Within r2SCAN, KCuO2 (Cmcm) is found to have a mass density of 3.24 g cm⁻³, a formation energy with respect to competing phases of -82 meV/atom and a cohesive energy of the solid of 3.77 eV atom⁻¹.

Mg2HgF6 (P-31m) was studied in HSE06, where its calculated minimum direct band gap equals 5.75 eV, its mass density equals 5.21 g cm⁻³ and its formation energy with respect to competing phases equals 16 meV/atom.

Within r²SCAN+rVV10, RbBaInTe3 (Cmcm) is found to have a formation energy from the elements of -1.2 eV atom⁻¹.

A neutral sulfur-site vacancy (site 8 of 8) in HfSn3S8 (Cm) (24-atom cell, from the pure elements) was studied in r²SCAN+D3(BJ), where its defect formation enthalpy ΔHf equals 2.1 eV.

CaBePCl (P-3m1) was studied in r²SCAN+rVV10, where its shear modulus equals 23 GPa and its elastic modulus equals 58 GPa.

Experimentally, Ca2ZnN2 (I4/mmm) has a formation enthalpy of -379 kJ/mol (298 K, calorimetry). Within r²SCAN+rVV10, Ca2ZnN2 (I4/mmm) is found to have a formation energy from the elements of -0.9 eV atom⁻¹.

Experiment gives ZnSe (F-43m) at ambient pressure a volume of 22.55 Å³/atom (diffraction). Within PBEsol, zinc-blende ZnSe (F-43m) (at 2 GPa) is found to have a cell volume per atom of 22 Å³/atom.

As measured, CsCu2Cl3 (Cmcm) has an optical gap of 4.33 eV (film, 90 K, optical absorption). CsCu2Cl3 (Cmcm) was studied in r2SCAN, where its calculated band-gap energy equals 2.3 eV.